{"formula": "NbAs", "sg": "I41md", "xc": "GGA-PBEsol", "softest optical mode frequency at q = 0 (negative if unstable) [cm-1]": 150.3, "mean coefficient of linear thermal expansion at room temperature [×10⁻⁶ K⁻¹]": 6.215, "Grüneisen γ(300 K)": 1.487, "isobaric heat capacity at room temperature [J/(mol K)]": 45.94, "entropy at 298.15 K [J/(mol K)]": 53.62, "lab value": "heat capacity = 46.08 J/(mol K) (Weyl semimetal phase, single crystal, 300 K, thermal relaxation calorimetry)"}
{"formula": "Rb2PdC2", "sg": "P-3m1", "xc": "GGA-PBEsol", "softest optical mode frequency at q = 0 (negative if unstable) [cm-1]": 37.22, "mean coefficient of linear thermal expansion at room temperature [×10⁻⁶ K⁻¹]": 21.35, "α_⊥c(300 K) [×10⁻⁶ K⁻¹]": 36.37, "linear expansion coefficient α_∥c at room temperature [×10⁻⁶ K⁻¹]": -8.697, "Grüneisen γ(300 K)": 1.216, "isobaric heat capacity at room temperature [J/(mol K)]": 107.85}
{"formula": "TiHfCN", "sg": "P4/mmm", "xc": "GGA-PBEsol", "softest optical mode frequency at q = 0 (negative if unstable) [cm-1]": 226.5, "mean coefficient of linear thermal expansion at room temperature [×10⁻⁶ K⁻¹]": 6.098, "α_⊥c(300 K) [×10⁻⁶ K⁻¹]": 5.949, "linear expansion coefficient α_∥c at room temperature [×10⁻⁶ K⁻¹]": 6.397, "Grüneisen γ(300 K)": 1.745, "isobaric heat capacity at room temperature [J/(mol K)]": 75.64}
{"formula": "L10 AuCu", "sg": "P4/mmm", "case": "at 9 GPa", "xc": "GGA-PBEsol", "softest optical mode frequency at q = 0 (negative if unstable) [cm-1]": 171.9, "mean coefficient of linear thermal expansion at room temperature [×10⁻⁶ K⁻¹]": 10.51, "Grüneisen γ(300 K)": 2.325, "isobaric heat capacity at room temperature [J/(mol K)]": 49.22, "entropy at 298.15 K [J/(mol K)]": 75.10, "lab value": "AuCu (phase not stated) at ambient pressure: heat capacity = 11.9 cal/(mol K) (298.15 K), standard entropy = 19.1 cal/(mol K) (298.15 K); AuCu (ordered, face-centred tetragonal, P4/mmm) at ambient pressure: linear thermal expansion coefficient = 13.3 10⁻⁶/K (293 K)"}
{"formula": "rutile RuO2", "xc": "PET-OMAD-S (machine-learned potential)", "softest optical mode frequency at q = 0 (negative if unstable) [cm-1]": 155.7, "mean coefficient of linear thermal expansion at room temperature [×10⁻⁶ K⁻¹]": 2.906, "Grüneisen γ(300 K)": 0.775, "isobaric heat capacity at room temperature [J/(mol K)]": 53.97, "entropy at 298.15 K [J/(mol K)]": 47.07, "lab value": "linear thermal expansion coefficient = 3.6 10⁻⁶/K (polycrystal, 293 K), heat capacity = 56.5 J/(mol K) (298 K)"}
{"formula": "2H-SiC", "sg": "P63mc", "case": "at 4 GPa", "xc": "GGA-PBEsol", "softest optical mode frequency at q = 0 (negative if unstable) [cm-1]": 252.6, "mean coefficient of linear thermal expansion at room temperature [×10⁻⁶ K⁻¹]": 2.011, "α_⊥c(300 K) [×10⁻⁶ K⁻¹]": 1.981, "linear expansion coefficient α_∥c at room temperature [×10⁻⁶ K⁻¹]": 2.072, "Grüneisen γ(300 K)": 0.657, "isobaric heat capacity at room temperature [J/(mol K)]": 26.80, "lab value": "SiC (4H, P63mc) at ambient pressure: linear thermal expansion coefficient = 4 10⁻⁶/K; SiC (hexagonal, P63mc) at ambient pressure: linear thermal expansion coefficient = 4.3 10⁻⁶/K (in the basal plane); SiC (phase not stated) at ambient pressure: Grüneisen parameter = 0.76 (high-temperature value, thermal expansion), heat capacity = 27.6 J/(mol K) (single crystal, whisker); SiC (α, P63mc) at ambient pressure: linear thermal expansion coefficient = 4.7 10⁻⁶/K (along c)"}
{"formula": "CaGaSnH", "sg": "P3m1", "xc": "GGA-PBEsol", "softest optical mode frequency at q = 0 (negative if unstable) [cm-1]": 133.6, "mean coefficient of linear thermal expansion at room temperature [×10⁻⁶ K⁻¹]": 17.09, "α_⊥c(300 K) [×10⁻⁶ K⁻¹]": 14.84, "linear expansion coefficient α_∥c at room temperature [×10⁻⁶ K⁻¹]": 21.60, "Grüneisen γ(300 K)": 1.307, "isobaric heat capacity at room temperature [J/(mol K)]": 82.52}
{"formula": "L10 NiCu", "xc": "GGA-PBEsol", "softest optical mode frequency at q = 0 (negative if unstable) [cm-1]": 202.5, "mean coefficient of linear thermal expansion at room temperature [×10⁻⁶ K⁻¹]": 11.69, "Grüneisen γ(300 K)": 1.952, "isobaric heat capacity at room temperature [J/(mol K)]": 48.56, "entropy at 298.15 K [J/(mol K)]": 57.82, "lab value": "Cu0.5Ni0.5 (alloy, Fm-3m): heat capacity = 24 J/(mol K) (nominal 50/50 alloy)"}
{"formula": "ferroelectric LiNbO3", "xc": "GGA-PBEsol", "softest optical mode frequency at q = 0 (negative if unstable) [cm-1]": 149.1, "mean coefficient of linear thermal expansion at room temperature [×10⁻⁶ K⁻¹]": 11.97, "Grüneisen γ(300 K)": 1.379, "isobaric heat capacity at room temperature [J/(mol K)]": 96.60, "entropy at 298.15 K [J/(mol K)]": 87.30, "lab value": "linear thermal expansion coefficient = 10 10⁻⁶/K (273 to 673 K, mean linear coefficient), heat capacity = 94.5 J/(mol K) (300 K), standard entropy = 85.4 J/(mol K) (hexagonal, 298 K)"}
{"formula": "Pd2Si", "sg": "Fm-3m", "xc": "GGA-PBEsol", "softest optical mode frequency at q = 0 (negative if unstable) [cm-1]": 192.7, "mean coefficient of linear thermal expansion at room temperature [×10⁻⁶ K⁻¹]": 9.266, "Grüneisen γ(300 K)": 1.990, "isobaric heat capacity at room temperature [J/(mol K)]": 70.53, "entropy at 298.15 K [J/(mol K)]": 90.87, "lab value": "Pd2Si (P-62m): linear thermal expansion coefficient = 15.5 10⁻⁶/K"}
{"formula": "Cu2TlS2", "sg": "I4/mmm", "xc": "PET-OMAD-S (machine-learned potential)", "softest optical mode frequency at q = 0 (negative if unstable) [cm-1]": 34.41, "mean coefficient of linear thermal expansion at room temperature [×10⁻⁶ K⁻¹]": 25.11, "Grüneisen γ(300 K)": 1.659, "isobaric heat capacity at room temperature [J/(mol K)]": 122.80, "entropy at 298.15 K [J/(mol K)]": 202.60}
{"formula": "AuCu3-type ScIn3", "sg": "Pm-3m", "xc": "PET-OMAD-S (machine-learned potential)", "softest optical mode frequency at q = 0 (negative if unstable) [cm-1]": 89.85, "mean coefficient of linear thermal expansion at room temperature [×10⁻⁶ K⁻¹]": 15.30, "Grüneisen γ(300 K)": 1.577, "isobaric heat capacity at room temperature [J/(mol K)]": 99.08, "entropy at 298.15 K [J/(mol K)]": 167.32}